Computed values

formula & symmetry & case & method & remark & result & experiment \\
\hline
NiTa$_2$Te$_5$ & Cmcm & - & r2SCAN+rVV10 & - & states at the Fermi level 0.22 per eV per atom & - \\
RbKZn2P2 & P-3m1 & - & LDA & without LO-TO splitting & top optical phonon 346 cm-1 & - \\
V$_3$TaSe$_8$ & P-6m2 & - & r2SCAN + SOC & - & magnetic anisotropy constant -3.95 MJ/m³; magnetic anisotropy energy -1.6 meV per magnetic atom; spin magnetisation 0.08 T & - \\
C16H10N4O4 & P-1 & - & HSE06 & - & computed least direct gap 4.09 eV; computed band gap with spin-orbit coupling 4.09 eV & - \\
RhFeSr$_2$O$_6$ & R-3 & - & r2SCAN+U & - & resistivity times mean free path along worst axis 30.2 ×10⁻¹⁶ Ω m²; spin polarisation of current -100 % & - \\
ZnCdGeSe$_4$ & I-4 & uniaxial strain ε = +2.4% along [100] & HSE06 & - & computed smallest direct gap 1.803 eV & - \\
Ni$_4$CoY$_2$Si$_3$ & P-4m2 & - & SOGGA & - & volume 14.3 Å³/atom & - \\
CaNi2Cu & R3m & - & r²SCAN & - & unscreened plasma energy of free electrons 4.75 eV; least unscreened plasma energy over polarisations 3.19 eV; lowest plasmon 8.41 eV; plasmonic quality −ε1/ε2 at 633 nm 0.27; sunlight absorbed by an opaque piece 44 %; daylight through a 10 nm film 30 % & - \\
Zn$_4$NiLu & P-6m2 & - & r²SCAN & - & electrons per atom (filled shells, Lu 5d) 2.8; band centre from the Fermi level (filled shells, Lu 5d) -2.46 eV; electrons per atom (filled shells, Lu 4f) 14; band centre from the Fermi level (filled shells, Lu 4f) -5.09 eV; electrons per atom (filled shells, Ni 3d) 9.0; band centre from the Fermi level (filled shells, Ni 3d) -1.73 eV & - \\
delafossite RhAgO$_2$ & R-3m & $\mathrm{Rh_{i}}$ defect & HSE06 & - & transition level above valence band (0/-1) 1.16 eV; transition level below conduction band (0/-1) 0.95 eV & - \\
In$_2$CuNi$_3$Zr$_2$ & P3m1 & - & r²SCAN & - & reflectance (450 nm) 49 %; reflectance (550 nm) 50 %; reflectance (633 nm) 45 %; reflectance (650 nm) 43 % & - \\
MnMgN$_2$ & R-3m & at 600 kelvin & r²SCAN & - & lattice thermal conductivity (a) 16 W/(m K); lattice thermal conductivity (b) 16 W/(m K); lattice thermal conductivity (c) 10 W/(m K) & - \\
AlCa$_3$Si$_3$ & C2/m & - & r²SCAN & - & colour CIELAB (L*) 73; colour CIELAB (a*) -1; colour CIELAB (b*) -2; colour CIELAB (C*) 2 & - \\
double perovskite OsYSr$_2$O$_6$ & - & - & r²SCAN & - & rms displacement at 298 K (Sr, a) 0.086 Å; rms displacement at 298 K (Sr, b) 0.089 Å; rms displacement at 298 K (Sr, c) 0.087 Å; rms displacement at 298 K (Y, a) 0.061 Å; rms displacement at 298 K (Y, b) 0.061 Å; rms displacement at 298 K (Y, c) 0.062 Å & - \\
WMoO4 & P-1 & (01-1) surface & r²SCAN & - & work function 4.06 eV & - \\
BaSe2O6 & R3 & - & optPBE-vdW & - & energy of formation -1.20 eV/atom & - \\
Zr2Rh5ZnB2 & P4/mbm & - & r²SCAN & - & states at the Fermi level per eV per atom of its element (Zr 4d) 0.57; states at the Fermi level per eV per atom of its element (Rh 4d) 0.25; states at the Fermi level per eV per atom of its element (Zn 3d) 0.008; states at the Fermi level per eV per atom of its element (B 2p) 0.11 & - \\
manganese(IV) fluoride & I4$_1$md & - & r2SCAN+U & - & effective density of valence states at 300 K 2.1e+20 per cm³; distance to the next valence band of its spin 0.26 eV; distance to the valence top of the other spin 0.65 eV & - \\
Pd$_2$CuTe$_4$ & C2/m & - & r²SCAN & - & elastic constant (C44) 20.0 GPa; elastic constant (C55) 21.2 GPa; elastic constant (C66) 29.0 GPa; elastic constant (C15) -0.5 GPa; elastic constant (C25) -8.4 GPa; elastic constant (C35) -11.1 GPa & - \\
Au$_2$PdLa$_6$ & P2$_1$/c & - & r²SCAN & - & states at Fermi level with spin-orbit coupling 1.02 per eV per atom & - \\
zinc-blende GaAs & F-43m & Cu on Ga's site next to Zn on Ga's site & r²SCAN & - & binding energy (positive if they attract) (Cu_Ga(0) + Zn_Ga(-1) → Cu_Ga–Zn_Ga(-1)) -0.05 eV; binding energy (positive if they attract) (Cu_Ga(-1) + Zn_Ga(-1) → Cu_Ga–Zn_Ga(-2)) -0.23 eV; binding energy (positive if they attract) (Cu_Ga(-2) + Zn_Ga(-1) → Cu_Ga–Zn_Ga(-3)) -0.56 eV & - \\
In$_5$MgY$_6$ & Cmmm & - & r²SCAN & - & reflectance (450 nm) 60 %; reflectance (550 nm) 58 %; reflectance (633 nm) 60 %; reflectance (650 nm) 60 % & - \\
C$_{10}$H$_8$N$_8$Pt & C2/c & - & r2SCAN+rVV10 & - & electrons per atom (filled shells, Pt 5d) 8.4; band centre from the valence band top (filled shells, Pt 5d) -2.05 eV; electrons per atom (filled shells, C 2p) 2.6; band centre from the valence band top (filled shells, C 2p) -5.50 eV; electrons per atom (filled shells, N 2p) 3.2; band centre from the valence band top (filled shells, N 2p) -5.11 eV & - \\
SnAg$_3$ & P-6m2 & - & r²SCAN & - & field gradient Vzz (Sn) -5.51 ×10²¹ V/m²; field gradient's asymmetry (Sn) 0.00 & - \\
YMnCl6 & C2 & - & r2SCAN+U+rVV10 shifted to the HSE06 gap & - & refractive index at long wavelengths 1.94; electronic permittivity 3.74; refractive index at 589 nm 1.99; birefringence at long wavelengths 0.125; birefringence at 589 nm 0.311; onset of direct absorption at 1 per μm 1.61 eV & - \\
SnPdSc & P-62c & - & r²SCAN & - & density 7.70 g/cm³; energy above competing phases -37 meV/atom; cohesive energy 4.68 eV/atom; states at Fermi level 0.33 per eV per atom & - \\
P63/mmc Ta4AlC3(0001) on Cmce LaOS(110) & - & - & r2SCAN+rVV10 & - & shortest distance across 2.47 Å; interface dipole 1.17 eV & - \\
InPSeS3 & P1 & - & r2SCAN+rVV10 and r2SCAN & signs depend on the cell's orientation & piezoelectric stress coefficient (e31) -0.19 C/m²; piezoelectric stress coefficient (e32) 0.23 C/m²; piezoelectric stress coefficient (e33) 0.04 C/m²; piezoelectric stress coefficient (e34) 0.04 C/m²; piezoelectric stress coefficient (e35) 0.03 C/m²; piezoelectric stress coefficient (e36) -0.21 C/m² & - \\
PdGe$_2$ & Fm-3m & - & r²SCAN & - & unscreened plasma energy of free electrons 6.83 eV; lowest plasmon 17.25 eV; plasmonic quality −ε1/ε2 at 633 nm 0.11; sunlight absorbed by an opaque piece 33 %; daylight through a 10 nm film 17 %; mean interband ε2 from 800 to 2500 nm 29 & - \\
C$_6$H$_8$CdN$_{10}$O$_4$ & C2/c & - & r2SCAN+rVV10 shifted to the HSE06 gap & - & onset of direct absorption at 1 per μm 5.75 eV; computed onset above band gap 0.02 eV; onset of direct absorption at 10 per μm 5.78 eV; direct absorption at 589 nm 0.00 per μm; efficiency of an ideal solar cell 0.5 μm thick by direct absorption 0.0 % & - \\
ferrous orthotitanate & C2/c & - & r2SCAN+U shifted to the HSE06 gap & - & refractive index at long wavelengths 2.27; electronic permittivity 5.13; refractive index at 589 nm 2.57; birefringence at long wavelengths 0.053; birefringence at 589 nm 0.104; onset of direct absorption at 1 per μm 2.14 eV & - \\
In$_3$Pd$_2$ & P-3m1 & - & PBE+D3 & - & energy of formation -0.46 eV/atom & formation enthalpy -276.1 kJ/mol (powder, 320 K, tin solution calorimetry) \\